crystal, symmetry, system, functional, remark, result, measured
CsMgCl3·6H2O, #15, "(001) face, half a plane of CsCl2 termination above H, from the bulk band edges", HSE06 hybrid DFT, -, conduction band minimum below the vacuum level 1.14 eV, -
CuRuO4, #30, -, r2SCAN meta-GGA, -, C11 330 GPa; C12 136 GPa; C13 134 GPa; C22 252 GPa; C23 150 GPa; C33 311 GPa, -
TiSb3(PO4)6, #146, -, r2SCAN+U, -, electron occupation of the 3p subshell per phosphorus atom 1.0; P 3p-band center vs. VBM (occupied states) -7.91 eV; electron occupation of the 2p subshell per oxygen atom 4.9; O 2p-band center vs. VBM (occupied states) -5.57 eV, -
Co2Pt, C2/m, "(100) surface, ending in CoPt over 2 Co", r2SCAN meta-GGA, -, vacuum work function 4.71 eV, -
Nb2Te6I, P21/c, -, r2SCAN+rVV10 shifted to the HSE06 gap, -, calculated blueshift of the absorption onset from the bandgap 0.07 eV; photon energy at which the direct absorption coefficient reaches 10 μm⁻¹ 1.27 eV; optical absorption coefficient for vertical transitions at a wavelength of 589 nm 28 per μm; theoretical maximum power conversion efficiency of a 0.5 μm thick solar cell from direct absorption 30.2 %, -
Na2TlAsBr6, R3, -, r2SCAN+rVV10, -, E_form -1.05 eV atom⁻¹, -
cubic Al(111) on an orthorhombic YAlO3(100) substrate, -, -, r2SCAN+rVV10, -, shortest interfacial contact distance 1.85 Å; interfacial dipole shift 0.925 eV, -
stannite CuZn2GaSe4, -, -, HSE06+SOC, -, relaxation-time-normalized electrical conductivity of the undoped crystal parallel to the a axis at 900 K 9.9e-05 ×10¹⁸ per Ω m s; undoped conductivity σ along lattice vector c divided by scattering time τ at 900 K 9.9e-05 ×10¹⁸ per Ω m s, -
Cs2TiWN4, I-4, -, MS-PBEl, doubtful, calculated minimum direct energy gap 1.676 eV, -
Sc2Zn17, #166, -, r2SCAN meta-GGA, -, ε_2 at 0.5 eV excluding the intraband (Drude) term 106; ε_2 at 0.75 eV excluding the intraband (Drude) term 73; ε_2 at 1 eV excluding the intraband (Drude) term 39; ε_2 at 1.25 eV excluding the intraband (Drude) term 26; ε_2 at 1.5 eV excluding the intraband (Drude) term 28; ε_2 at 2 eV excluding the intraband (Drude) term 26, -
La4Cu4O9, #6, -, r2SCAN+U, -, density 5.45 g/cm^3; formation energy with respect to competing phases 54 meV per atom, -
LaAl2N3, #36, -, r2SCAN+rVV10, -, modulus of elasticity in shear 73 GPa; modulus of elasticity in tension 191 GPa, -
CoPt, #166, at the lattice parameters of RhPt, DFT (PBEsol), -, density of states N(E) averaged over approximately E_F ± 0.2 eV 1.068 states/eV per atom; average electron speed at the Fermi level 3.604 10⁵ m/s; spin polarisation near the Fermi level -59.34 %; largest atomic spin magnetic moment 1.937 μ_B, "unstrained CoPt (P4/mmm): ordered moment = 1.7 μB (powder, for Co, neutron diffraction)"
K2TaCl6 (potassium hexachlorotantalate(IV)), #225, -, PBEsol+U, has imaginary modes; without LO-TO splitting, highest Γ-point phonon frequency 340 cm-1, -
Ta2VCo2Cu, C2/m, -, DFT (PBEsol), -, Debye temperature (elastic) 421.9 K, -
Y2As, #62, -, r2SCAN+rVV10, -, plasma frequency ω_p 2.21 eV; rms band velocity at the Fermi level 3.02 ×10⁵ m/s; ρλ 31.1 ×10⁻¹⁶ Ω m²; lowest free-carrier plasma energy 2.19 eV; largest principal value of ω_p 2.23 eV; ρ_0λ along the best axis 29.2 ×10⁻¹⁶ Ω m², -
C11H11Cl2N3O3, P-1, -, r2SCAN+rVV10, -, shortest H–N bond length 1.03 Å; shortest C–H bond length 1.08 Å; shortest C–O bond length 1.22 Å; shortest C–N bond length 1.33 Å; C–C nearest-neighbor distance 1.38 Å; shortest C–Cl bond length 1.72 Å, -
TiW3, Cmcm, -, LAK, -, density of states N(E) averaged over approximately E_F ± 0.2 eV 0.830 states/eV per atom, -
Sc2O2ClBr, #99, -, DFT-LDA, -, calculated minimum direct energy gap 3.714 eV, -
Pr2Ga2I, #194, -, rev-vdW-DF2, 4f moments left out, magnetic moment 0.00 μ_B/atom, -
Y2Sc2Tl2O, #139, -, Boltzmann equation in the hybrid HSE06, "without scattering by electrons; metallic, and in good metals electrons carry most of the heat; the lattice part leaves out scattering by electrons, so may be too high", "lattice thermal conductivity anisotropy ratio κ_max/κ_min at 300 K (BTE, HSE06) 3.53; HSE06 Boltzmann-transport lattice thermal conductivity κ_l along the poorest-conducting direction at 300 K 2.56 W m⁻¹ K⁻¹; direction-averaged lattice thermal conductivity κ_lat at 300 K from the HSE06 phonon BTE 6.86 W m⁻¹ K⁻¹; HSE06 mean lattice thermal conductivity κ_lat at 300 K including boundary scattering in 20 nm grains 2.48 W m⁻¹ K⁻¹", -
Cs2UBr6Cl, #148, -, r2SCAN+U, -, "unsigned on-site spin magnetic moment (U, w/ SOC) 1.19 μ_B; net spin moment with SOC 0.94 μB per formula unit", -
Fe2CoPdPt4, P4mm, -, r2SCAN meta-GGA, -, bulk resistivity times mean free path along the axis where the product is largest 17.6 ×10⁻¹⁶ Ω m²; current spin polarisation P 37 %, -
Ag2BeSnSe4, #82, -, r2SCAN+rVV10, -, root-mean-square displacement of Ag along one axis at 298 K 0.183 Å; root-mean-square displacement of Be along one axis at 298 K 0.126 Å; root-mean-square displacement of Sn along one axis at 298 K 0.114 Å; root-mean-square displacement of Se along one axis at 298 K 0.128 Å, -